{"compound": "Pt8GeSi3", "space_group": "Pm", "method": "DFT-PBEsol", "density of electronic states g(E) within roughly 0.4 eV on either side of the Fermi level [states/eV per atom]": 0.167}
{"compound": "antimony sulfobromide (SbSBr)", "space_group": "Pmmn", "method": "r2SCAN+D4", "electron density-of-states effective mass [m_0]": 1.41, "minimum energy separation to the next conduction band for states near the CBM [eV]": 0.00, "effective electron mass mn* in the direction of lowest mass [m_0]": 0.04, "maximum directional electron effective mass [m_0]": 4.32, "splitting between the lowest and next conduction bands at the conduction band minimum [eV]": 0.00, "DOS effective mass md* for holes [m_0]": 1.39}
{"compound": "rubidium lithium yttrium phosphide (Rb2LiYP2)", "space_group": "P-4m2", "method": "DD-RSH-CAM with spin-orbit coupling", "calculated VBM–CBM gap [eV]": 2.99}
{"compound": "antifluorite Mg2Sn", "space_group": "Fm-3m", "system": "at 1 GPa", "method": "PET-OMAD-S (machine-learned potential)", "remark": "without LO-TO splitting", "top zone-centre optical mode [cm-1]": 216, "expt.": "Mg2Sn (antifluorite, Fm-3m) at ambient pressure: highest zone-centre phonon = 221 cm⁻¹ (ceramic, 300 K, Raman spectroscopy)"}
{"compound": "CrB-type niobium monoboride", "method": "DFT-PBEsol", "electron-phonon resistivity at 300 K [μΩ-cm]": 9.0, "expt.": "resistivity = 64.5 μΩ cm (rhombic)"}
{"compound": "Rh2MnGa intermetallic", "space_group": "Fm-3m", "method": "DFT-r2SCAN", "modulus of elasticity in shear [GPa]": 83, "tensile modulus [GPa]": 220}
{"compound": "CsMnHfSbTe2", "space_group": "Cmcm", "method": "DFT-HSE06", "calculated lowest direct bandgap [eV]": 0.31}
{"compound": "Li2PtPb intermetallic", "space_group": "Fm-3m", "method": "DFT-r2SCAN", "magnetization M [μ_B/atom]": 0.00}
{"compound": "CsB(OH)4·2H2O", "space_group": "P-42_1c", "system": "gap: G0W0", "method": "the Bethe-Salpeter equation (on r2SCAN's bands)", "Eb^BSE (lowest singlet exciton) [eV]": 1.136, "first bright exciton energy above S1 [meV]": 620, "splitting between the lowest singlet and the first non-dark singlet [meV]": 0.000, "total oscillator strength per unit volume of the lowest-energy bright exciton [per nm³]": 1.73, "oscillator strength f of the lowest-energy bright exciton, maximized over light polarization [per nm³]": 5.2, "exciton singlet–triplet splitting [meV]": 151.3}
{"compound": "LiNbTeO6", "space_group": "P312", "method": "DFT-r2SCAN", "remark": "without LO-TO splitting", "top zone-centre optical mode [cm-1]": 722}
{"compound": "hexagonal gallium nitride", "system": "biaxial ε∥ = +1%, (0001) plane", "method": "HSE06@PBE", "calculated VBM–CBM gap [eV]": 3.08, "expt.": "unstrained GaN (hexagonal, P63mc): band gap = 3.44 eV (298 K)"}
{"compound": "barium bismuth cobalt oxide (Ba2BiCoO6)", "space_group": "C2/m", "method": "DFT-r2SCAN", "mass density [g/cm³]": 7.27, "signed distance to the hull of all other phases (positive above) [meV per atom]": 70, "cohesive energy Ec [eV atom⁻¹]": 4.76}
{"compound": "C49 hafnium disilicide", "method": "DFT-PBEsol", "V/N [A^3/atom]": 15.9, "expt.": "volume = 16.23 Å³/atom (diffraction)"}
{"compound": "SiGe", "space_group": "Iba2", "system": "(100) surface, 6.8 Å film, hydrogen-capped", "method": "DFT-r2SCAN", "E_vac − E_VBM [eV]": 4.44}
{"compound": "Be11C4N2", "space_group": "R-3m", "method": "DFT-r2SCAN", "magnetization M [μ_B/atom]": 0.00}
{"compound": "yttrium fluoroselenide (YSeF)", "space_group": "P-6m2", "system": "temperature: 300, bands: hse06, carriers: holes, doping: 19", "method": "strained cells' stresses (r2SCAN)", "P-wave modulus M as provided to AMSET [GPa]": 166}
{"compound": "layered alpha-lithium aluminate", "method": "r2SCAN+rVV10", "mass density [g/cm³]": 3.45, "cohesive energy Ec [eV atom⁻¹]": 5.78, "expt.": "density = 3.401 g/cm³ (α)"}
{"compound": "Ge2Sc2S2Te3", "space_group": "Cm", "system": "at a pressure of 6 GPa", "method": "DFT-HSE06", "calculated Eg (direct) [eV]": 0.777}
{"compound": "tetragonal BaCoS2", "space_group": "P4/nmm", "system": "kelvin: 600", "method": "PBEsol+DMFT at 600 K, paramagnetic", "paramagnetic DFT+DMFT gap [eV]": 1.5, "largest screened local moment along one axis from paramagnetic DMFT [μ_B]": 2.8, "largest DMFT instantaneous on-site magnetic moment (z component) [μ_B]": 2.81}
{"compound": "BaCu(CO3)F2", "space_group": "P63/m", "method": "r2SCAN+rVV10", "largest atom-resolved magnetic moment [μ_B]": 0.73, "Js [T]": 0.12, "magnetic energy difference ΔE = E_other − EFM (lowest-energy other order) [meV per magnetic atom]": 0.0}
{"compound": "YFe2Co3", "space_group": "P6/mmm", "method": "DFT-r2SCAN", "V/N [A^3/atom]": 14.1}
{"compound": "zinc silicon nitride (ZnSiN2)", "space_group": "R3m", "system": "biaxial ε∥ = +0.75%, (0001) plane", "method": "PBE+D3(BJ)", "hole conductivity effective mass (directional harmonic mean) [m_0]": 0.560, "isotropic shear modulus μ (Hill approximation) [GPa]": 89.64, "Young's modulus E in the Hill approximation [GPa]": 228.8, "elastic constant C11 [GPa]": 312.0, "elastic constant C12 [GPa]": 107.8}
{"compound": "lithium iridium arsenide (Li2IrAs)", "space_group": "F-43m", "method": "DFT-r2SCAN", "magnetization M [μ_B/atom]": 0.00}
{"compound": "VMn intermetallic", "space_group": "Pm-3m", "system": "(110) surface plane, 6.1-Å-thick slab", "method": "DFT-PBE", "remark": "doubtful", "surface energy per unit area [J/m^2]": 3.18}